At the DFT (PBEsol) level, D022 niobium trialuminide (NbAl3) shows a lowest Γ-point phonon frequency excluding acoustic modes (imaginary reported as negative) of 174.4 1/cm, a directionally averaged linear coefficient of thermal expansion (CTE) at 300 K of 8.720 ppm/K, a linear thermal expansivity normal to the c-axis at 300 K of 8.161 ppm/K, a linear thermal expansion coefficient parallel to the c axis at 300 K of 9.836 ppm/K, a macroscopic Grüneisen parameter at 300 K of 1.509 and a constant-pressure heat capacity (Cp) at 300 K of 88.48 J/(mol K).
At the PET-OMAD-S (machine-learned potential) level, LiCu2Zn in Fm-3m, No. 225 shows a lowest Γ-point phonon frequency excluding acoustic modes (imaginary reported as negative) of 130.6 1/cm, a directionally averaged linear coefficient of thermal expansion (CTE) at 300 K of 21.52 ppm/K, a macroscopic Grüneisen parameter at 300 K of 1.924, a constant-pressure heat capacity (Cp) at 300 K of 93.36 J/(mol K) and a S(298.15 K) of 127.96 J/(mol K).
According to PET-OMAD-S (machine-learned potential), CaNi2Si2 in I4/mmm, No. 139 has a lowest Γ-point phonon frequency excluding acoustic modes (imaginary reported as negative) of 135.7 1/cm, a directionally averaged linear coefficient of thermal expansion (CTE) at 300 K of 13.56 ppm/K, a macroscopic Grüneisen parameter at 300 K of 1.766, a constant-pressure heat capacity (Cp) at 300 K of 113.55 J/(mol K) and a S(298.15 K) of 131.55 J/(mol K).
According to PET-OMAD-S (machine-learned potential), hcp silver (Ag) has a lowest Γ-point phonon frequency excluding acoustic modes (imaginary reported as negative) of 75.74 1/cm, a directionally averaged linear coefficient of thermal expansion (CTE) at 300 K of 12.46 ppm/K, a linear thermal expansivity normal to the c-axis at 300 K of 42.13 ppm/K, a linear thermal expansion coefficient parallel to the c axis at 300 K of -46.87 ppm/K, a macroscopic Grüneisen parameter at 300 K of 1.771 and a constant-pressure heat capacity (Cp) at 300 K of 24.77 J/(mol K). In experiments on Ag (Fm-3m), the linear thermal expansion coefficient is 19.7 10⁻⁶/K, the linear thermal expansion coefficient is 19.6 10⁻⁶/K (cold worked), the linear thermal expansion coefficient is 19 10⁻⁶/K (>99% pure), the Grüneisen parameter is 2.4 (300 K, nominal value) and the heat capacity is 25.3 J/(mol K) (bulk).
At the PET-OMAD-S (machine-learned potential) level, MoAlB MAB phase shows a lowest Γ-point phonon frequency excluding acoustic modes (imaginary reported as negative) of 180.3 1/cm, a directionally averaged linear coefficient of thermal expansion (CTE) at 300 K of 7.237 ppm/K, a macroscopic Grüneisen parameter at 300 K of 1.555, a constant-pressure heat capacity (Cp) at 300 K of 58.32 J/(mol K) and a S(298.15 K) of 52.02 J/(mol K). When it is measured, the linear thermal expansion coefficient is 9.5 10⁻⁶/K (polycrystal, 298 to 1573 K, push-rod dilatometry) and the standard entropy is 53.31 J/(mol K) (layered orthorhombic MoAlB, ceramic, 298 K, relaxation calorimetry).
At the DFT (PBEsol) level, Ga3AlSb4 in P-4m2, No. 115 shows a lowest Γ-point phonon frequency excluding acoustic modes (imaginary reported as negative) of 49.90 1/cm, a directionally averaged linear coefficient of thermal expansion (CTE) at 300 K of 5.958 ppm/K, a macroscopic Grüneisen parameter at 300 K of 0.689, a constant-pressure heat capacity (Cp) at 300 K of 189.04 J/(mol K) and a S(298.15 K) of 298.64 J/(mol K).
According to DFT (PBEsol), BaClI in P4/nmm, No. 129 has a lowest Γ-point phonon frequency excluding acoustic modes (imaginary reported as negative) of 51.27 1/cm, a directionally averaged linear coefficient of thermal expansion (CTE) at 300 K of 26.54 ppm/K, a linear thermal expansivity normal to the c-axis at 300 K of 33.29 ppm/K, a linear thermal expansion coefficient parallel to the c axis at 300 K of 13.03 ppm/K, a macroscopic Grüneisen parameter at 300 K of 1.944 and a constant-pressure heat capacity (Cp) at 300 K of 76.47 J/(mol K).
At the PET-OMAD-S (machine-learned potential) level, RbScS2 in R-3m, No. 166 shows a lowest Γ-point phonon frequency excluding acoustic modes (imaginary reported as negative) of 87.64 1/cm, a directionally averaged linear coefficient of thermal expansion (CTE) at 300 K of 16.62 ppm/K, a linear thermal expansivity normal to the c-axis at 300 K of 14.50 ppm/K, a linear thermal expansion coefficient parallel to the c axis at 300 K of 20.85 ppm/K, a macroscopic Grüneisen parameter at 300 K of 1.569 and a constant-pressure heat capacity (Cp) at 300 K of 94.92 J/(mol K).
At the DFT (PBE) level, cubic rubidium telluride (Rb2Te) shows a lowest Γ-point phonon frequency excluding acoustic modes (imaginary reported as negative) of 68.80 1/cm, a directionally averaged linear coefficient of thermal expansion (CTE) at 300 K of 30.63 ppm/K, a macroscopic Grüneisen parameter at 300 K of 1.355, a constant-pressure heat capacity (Cp) at 300 K of 77.01 J/(mol K) and a S(298.15 K) of 170.37 J/(mol K).
At the PET-OMAD-S (machine-learned potential) level, Ga3AlP4 in P-4m2, No. 115 shows a lowest Γ-point phonon frequency excluding acoustic modes (imaginary reported as negative) of 81.59 1/cm, a directionally averaged linear coefficient of thermal expansion (CTE) at 300 K of 4.264 ppm/K, a macroscopic Grüneisen parameter at 300 K of 0.571, a constant-pressure heat capacity (Cp) at 300 K of 173.60 J/(mol K) and a S(298.15 K) of 205.76 J/(mol K).
At the PET-OMAD-S (machine-learned potential) level, scheelite strontium tungstate (SrWO4) in I41/a, No. 88 shows a lowest Γ-point phonon frequency excluding acoustic modes (imaginary reported as negative) of 65.34 1/cm, a directionally averaged linear coefficient of thermal expansion (CTE) at 300 K of 11.54 ppm/K, a macroscopic Grüneisen parameter at 300 K of 1.074, a constant-pressure heat capacity (Cp) at 300 K of 117.00 J/(mol K) and a S(298.15 K) of 143.94 J/(mol K). Experimentally, SrWO4 (I41/a) has a linear thermal expansion coefficient of 5.86 10⁻⁶/K (in the basal plane, 303 K, quoted from Deshpande and Suryanarayana), a heat capacity of 125.5 J/(mol K) (298 K) and a standard entropy of 138.07 J/(mol K) (298 K).
At the DFT (PBEsol) level, AgAl3 in Pm-3m shows a lowest Γ-point phonon frequency excluding acoustic modes (imaginary reported as negative) of 97.42 1/cm, a directionally averaged linear coefficient of thermal expansion (CTE) at 300 K of 22.27 ppm/K, a macroscopic Grüneisen parameter at 300 K of 2.562, a constant-pressure heat capacity (Cp) at 300 K of 99.24 J/(mol K) and a S(298.15 K) of 139.12 J/(mol K).
At the PET-OMAD-S (machine-learned potential) level, CuIr in P-6m2 shows a lowest Γ-point phonon frequency excluding acoustic modes (imaginary reported as negative) of 115.1 1/cm, a directionally averaged linear coefficient of thermal expansion (CTE) at 300 K of 9.924 ppm/K, a linear thermal expansivity normal to the c-axis at 300 K of 7.974 ppm/K, a linear thermal expansion coefficient parallel to the c axis at 300 K of 13.82 ppm/K, a macroscopic Grüneisen parameter at 300 K of 2.422 and a constant-pressure heat capacity (Cp) at 300 K of 48.68 J/(mol K).
According to DFT (PBEsol), PbCl2 (lead chloride) in Fm-3m, No. 225 has a lowest Γ-point phonon frequency excluding acoustic modes (imaginary reported as negative) of 78.69 1/cm, a directionally averaged linear coefficient of thermal expansion (CTE) at 300 K of 30.98 ppm/K, a constant-pressure heat capacity (Cp) at 300 K of 78.48 J/(mol K) and a S(298.15 K) of 135.87 J/(mol K). Measurements on PbCl2 (C23, Pnma) find a heat capacity of 77.1 J/(mol K) (298.15 K). Measurements on PbCl2 (Pnma) find a linear thermal expansion coefficient of 31 10⁻⁶/K (293 to 393 K). Measurements on PbCl2 (orthorhombic, Pnma) find a standard entropy of 136 J/(mol K).
At the DFT (PBEsol) level, wurtzite zinc sulfide (ZnS) (P = 7.5 GPa) shows a lowest Γ-point phonon frequency excluding acoustic modes (imaginary reported as negative) of 59.32 1/cm, a directionally averaged linear coefficient of thermal expansion (CTE) at 300 K of 2.632 ppm/K, a linear thermal expansivity normal to the c-axis at 300 K of 2.882 ppm/K, a linear thermal expansion coefficient parallel to the c axis at 300 K of 2.131 ppm/K, a macroscopic Grüneisen parameter at 300 K of 0.423 and a constant-pressure heat capacity (Cp) at 300 K of 43.94 J/(mol K). In experiments on ZnS (cubic, F-43m) at ambient pressure, the heat capacity is 47.2 J/(mol K) (single crystal, 298 K). In experiments on ZnS (wurtzite 2H, P63mc) at ambient pressure, the linear thermal expansion coefficient is 6.2 10⁻⁶/K (298 K, average coefficient). In experiments on ZnS (zincblende, F-43m) at ambient pressure, the Grüneisen parameter is -0.14 (low-temperature limit, from thermal expansion).
According to PET-OMAD-S (machine-learned potential), OsSe2 (osmium diselenide) in Pa-3, No. 205 has a lowest Γ-point phonon frequency excluding acoustic modes (imaginary reported as negative) of 111.6 1/cm, a directionally averaged linear coefficient of thermal expansion (CTE) at 300 K of 7.863 ppm/K, a macroscopic Grüneisen parameter at 300 K of 1.704, a constant-pressure heat capacity (Cp) at 300 K of 70.32 J/(mol K) and a S(298.15 K) of 88.17 J/(mol K).
At the DFT (PBEsol) level, CdHgS2 in P-4m2 shows a lowest Γ-point phonon frequency excluding acoustic modes (imaginary reported as negative) of 34.00 1/cm, a directionally averaged linear coefficient of thermal expansion (CTE) at 300 K of 3.150 ppm/K, a macroscopic Grüneisen parameter at 300 K of 0.374, a constant-pressure heat capacity (Cp) at 300 K of 93.32 J/(mol K) and a S(298.15 K) of 160.12 J/(mol K).
At the DFT (PBEsol) level, In2GaP2As in I-4m2, No. 119 shows a lowest Γ-point phonon frequency excluding acoustic modes (imaginary reported as negative) of 53.69 1/cm, a directionally averaged linear coefficient of thermal expansion (CTE) at 300 K of 4.961 ppm/K, a macroscopic Grüneisen parameter at 300 K of 0.646, a constant-pressure heat capacity (Cp) at 300 K of 137.46 J/(mol K) and a S(298.15 K) of 196.80 J/(mol K).
According to PET-OMAD-S (machine-learned potential), InGaN2 in P3m1, No. 156 has a lowest Γ-point phonon frequency excluding acoustic modes (imaginary reported as negative) of 100.5 1/cm, a directionally averaged linear coefficient of thermal expansion (CTE) at 300 K of 4.264 ppm/K, a linear thermal expansivity normal to the c-axis at 300 K of 5.370 ppm/K, a linear thermal expansion coefficient parallel to the c axis at 300 K of 2.052 ppm/K, a macroscopic Grüneisen parameter at 300 K of 0.814 and a constant-pressure heat capacity (Cp) at 300 K of 76.20 J/(mol K).
At the DFT (PBEsol) level, NaInSe2 in R-3m, No. 166 shows a lowest Γ-point phonon frequency excluding acoustic modes (imaginary reported as negative) of 93.47 1/cm, a directionally averaged linear coefficient of thermal expansion (CTE) at 300 K of 19.99 ppm/K, a linear thermal expansivity normal to the c-axis at 300 K of 16.41 ppm/K, a linear thermal expansion coefficient parallel to the c axis at 300 K of 27.15 ppm/K, a macroscopic Grüneisen parameter at 300 K of 1.460 and a constant-pressure heat capacity (Cp) at 300 K of 99.12 J/(mol K).
At the PET-OMAD-S (machine-learned potential) level, Cs2NaInF6 in Fm-3m shows a lowest Γ-point phonon frequency excluding acoustic modes (imaginary reported as negative) of 68.82 1/cm, a directionally averaged linear coefficient of thermal expansion (CTE) at 300 K of 31.05 ppm/K, a macroscopic Grüneisen parameter at 300 K of 1.598, a constant-pressure heat capacity (Cp) at 300 K of 238.4 J/(mol K) and a S(298.15 K) of 342.6 J/(mol K).
At the DFT (PBEsol) level, NiB (nickel monoboride) in Pnma, No. 62 shows a lowest Γ-point phonon frequency excluding acoustic modes (imaginary reported as negative) of 179.4 1/cm, a directionally averaged linear coefficient of thermal expansion (CTE) at 300 K of 8.702 ppm/K, a macroscopic Grüneisen parameter at 300 K of 1.838, a constant-pressure heat capacity (Cp) at 300 K of 38.16 J/(mol K) and a S(298.15 K) of 34.98 J/(mol K). Experimentally, NiB (Cmcm) has a heat capacity of 34.63 J/(mol K) (298.15 K) and a standard entropy of 30.1 J/(mol K) (298 K).
At the DFT (PBEsol) level, CaGe in Cmcm shows a lowest Γ-point phonon frequency excluding acoustic modes (imaginary reported as negative) of 93.21 1/cm, a directionally averaged linear coefficient of thermal expansion (CTE) at 300 K of 15.18 ppm/K, a macroscopic Grüneisen parameter at 300 K of 1.394, a constant-pressure heat capacity (Cp) at 300 K of 49.08 J/(mol K) and a S(298.15 K) of 70.20 J/(mol K).
According to PET-OMAD-S (machine-learned potential), L12 AuCu3 has a lowest Γ-point phonon frequency excluding acoustic modes (imaginary reported as negative) of 116.3 1/cm, a directionally averaged linear coefficient of thermal expansion (CTE) at 300 K of 17.43 ppm/K, a macroscopic Grüneisen parameter at 300 K of 2.548, a constant-pressure heat capacity (Cp) at 300 K of 99.24 J/(mol K) and a S(298.15 K) of 145.36 J/(mol K). Measurements on it find a linear thermal expansion coefficient of 15.9 10⁻⁶/K (Cu3Au I, ordered, 293 K), a heat capacity of 24.5 J/(mol K) for Cu0.75Au0.25 (298.15 K, isothermal calorimetry) and a standard entropy of 37.15 J/(mol K) for Cu0.75Au0.25 (S(298.15 K) - S(0) from isothermal calorimetry).